chalcopyrite LiGaTe2 (space group I-42d)
functional: PET-OMAD-S (machine-learned potential)
Voigt–Reuss–Hill shear modulus: 11.51 GPa
aggregate Young's modulus Y (VRH): 30.35 GPa
elastic constant C11: 36.96 GPa
elastic constant C12: 19.07 GPa
elastic constant C13: 25.20 GPa
elastic constant C33: 40.10 GPa

scheelite-type CaMoO₄ (space group I4₁/a, #88)
functional: PET-OMAD-S (machine-learned potential)
Voigt–Reuss–Hill shear modulus: 35.28 GPa
aggregate Young's modulus Y (VRH): 92.43 GPa
elastic constant C11: 140.7 GPa
elastic constant C12: 66.49 GPa
elastic constant C13: 49.11 GPa
elastic constant C33: 123.9 GPa
experiment: shear modulus 39.9 GPa (powellite, single crystal, 298 K, isotropic average), Young's modulus 103 GPa, C11 144 GPa (powellite, single crystal, 298 K), C12 65 GPa (powellite, single crystal, 298 K), C13 47 GPa (powellite, single crystal, 298 K), C33 127 GPa (powellite, single crystal, 298 K)

half-Heusler MgPdSb (space group F-43m)
functional: PET-OMAD-S (machine-learned potential)
Voigt–Reuss–Hill shear modulus: 28.05 GPa
aggregate Young's modulus Y (VRH): 75.72 GPa
elastic constant C11: 115.5 GPa
elastic constant C12: 68.23 GPa
elastic constant C44: 31.43 GPa
Hill-averaged Poisson ratio: 0.350

Ta2Zr3C5 (space group P-6m2)
functional: SevenNet-l3i5 (machine-learned potential)
Voigt–Reuss–Hill shear modulus: 46.55 GPa
aggregate Young's modulus Y (VRH): 131.3 GPa
elastic constant C11: 375.1 GPa
elastic constant C12: 177.3 GPa
elastic constant C13: 136.5 GPa
elastic constant C33: 555.3 GPa

B2NP (space group P3m1)
functional: PET-OMAD-S (machine-learned potential)
Voigt–Reuss–Hill shear modulus: 163.9 GPa
aggregate Young's modulus Y (VRH): 392.4 GPa
elastic constant C11: 382.4 GPa
elastic constant C12: 87.06 GPa
elastic constant C13: 106.8 GPa
elastic constant C33: 629.4 GPa

cubic O₄SiSn₂ (space group Fd-3m, #227)
functional: GGA-PBEsol
Voigt–Reuss–Hill shear modulus: 26.18 GPa
aggregate Young's modulus Y (VRH): 73.67 GPa
elastic constant C11: 182.8 GPa
elastic constant C12: 106.0 GPa
elastic constant C44: 20.17 GPa
Hill-averaged Poisson ratio: 0.407

hexagonal CMo₂Si (space group P-6m2, #187)
functional: SevenNet-l3i5 (machine-learned potential)
Voigt–Reuss–Hill shear modulus: 82.45 GPa
aggregate Young's modulus Y (VRH): 216.7 GPa
elastic constant C11: 307.0 GPa
elastic constant C12: 143.9 GPa
elastic constant C13: 131.7 GPa
elastic constant C33: 318.8 GPa

rock salt CaO
functional: PET-OMAD-S (machine-learned potential)
Voigt–Reuss–Hill shear modulus: 76.15 GPa
aggregate Young's modulus Y (VRH): 185.6 GPa
elastic constant C11: 217.8 GPa
elastic constant C12: 55.89 GPa
elastic constant C44: 73.12 GPa
Hill-averaged Poisson ratio: 0.218
experiment: shear modulus 76.1 GPa (lime, polycrystal, 298 K, 98% dense, ultrasonic interferometry), Young's modulus 200 GPa (ceramic), C11 224 GPa (lime, single crystal, 298 K), C12 57.81 GPa (rock salt, 298 K, sound velocities), C44 80.32 GPa (rock salt, 298 K, sound velocities), Poisson's ratio 0.21 (isotropic average of measured elastic constants)

tetragonal N₂ScY (space group P-4m2, #115), with the lattice vectors of YGaN₂
functional: GGA-PBEsol
Voigt–Reuss–Hill shear modulus: 20.33 GPa
aggregate Young's modulus Y (VRH): 58.85 GPa
elastic constant C11: 243.4 GPa
elastic constant C12: 142.5 GPa
elastic constant C13: 184.6 GPa

vacancy-ordered double perovskite Cl₆Cs₂Sn
functional: GGA-PBEsol
Voigt–Reuss–Hill shear modulus: 6.15 GPa
aggregate Young's modulus Y (VRH): 15.57 GPa
elastic constant C11: 17.32 GPa
elastic constant C12: 7.97 GPa
elastic constant C44: 7.39 GPa
Hill-averaged Poisson ratio: 0.266

rhombohedral HgK₄P₂ (space group R-3m, #166)
functional: GGA-PBEsol
Voigt–Reuss–Hill shear modulus: 9.00 GPa
aggregate Young's modulus Y (VRH): 23.15 GPa
elastic constant C11: 31.84 GPa
elastic constant C12: 10.64 GPa
elastic constant C13: 8.47 GPa

rock salt IRb
functional: GGA-PBEsol
Voigt–Reuss–Hill shear modulus: 5.30 GPa
aggregate Young's modulus Y (VRH): 13.72 GPa
elastic constant C11: 27.43 GPa
elastic constant C12: 2.93 GPa
elastic constant C44: 2.78 GPa
Hill-averaged Poisson ratio: 0.294
experiment: shear modulus 5.02 GPa (rock salt, 300 K, Hill average of measured single-crystal constants, ultrasonic pulse), Young's modulus 13.04 GPa (NaCl structure, polycrystal, 298 K, Voigt-Reuss-Hill average of single-crystal constants, from single-crystal elastic constants), C11 25.83 GPa (NaCl structure, single crystal, 298 K, adiabatic, ultrasonic), C12 3.77 GPa (cubic, single crystal, 300 K), C44 2.8 GPa (295 K), Poisson's ratio 0.303 (isotropic average of measured elastic constants)

Cd3In2SnO8 (space group Cm)
functional: MACE-MPA-0 (machine-learned potential)
Voigt–Reuss–Hill shear modulus: 30.89 GPa
aggregate Young's modulus Y (VRH): 85.19 GPa
highest Γ-point phonon frequency of the simulation cell: 605.8 1/cm
Hill-averaged Poisson ratio: 0.379
longitudinal wave speed cL in a polycrystal: 4.939 km s⁻¹
transverse wave speed cT in a polycrystalline solid: 2.181 km s⁻¹

orthorhombic CSiTaW (space group Pmm2, #25)
functional: PET-OMat-S (machine-learned potential)
Voigt–Reuss–Hill shear modulus: 95.06 GPa
aggregate Young's modulus Y (VRH): 249.9 GPa
Hill-averaged Poisson ratio: 0.314
longitudinal wave speed cL in a polycrystal: 5.359 km s⁻¹
transverse wave speed cT in a polycrystalline solid: 2.789 km s⁻¹
ΘD (elastic): 387.8 K

tetragonal Bi₂CaN₂Sr₅ (space group I4/mmm, #139)
functional: GGA-PBEsol
Voigt–Reuss–Hill shear modulus: 40.89 GPa
aggregate Young's modulus Y (VRH): 96.05 GPa
highest Γ-point phonon frequency of the simulation cell: 382.3 1/cm
alloy formation enthalpy from the Pm-3m parent compounds Ca₃NBi and Sr₃NBi: 7.539 meV atom⁻¹
Hill-averaged Poisson ratio: 0.174
longitudinal wave speed cL in a polycrystal: 4.267 km s⁻¹

tetragonal Al₃InP₄ (space group P-4m2, #115)
functional: PET-OMAD-S (machine-learned potential)
Voigt–Reuss–Hill shear modulus: 37.48 GPa
aggregate Young's modulus Y (VRH): 96.88 GPa
elastic constant C11: 136.8 GPa
elastic constant C12: 36.44 GPa
elastic constant C13: 60.79 GPa
elastic constant C33: 110.6 GPa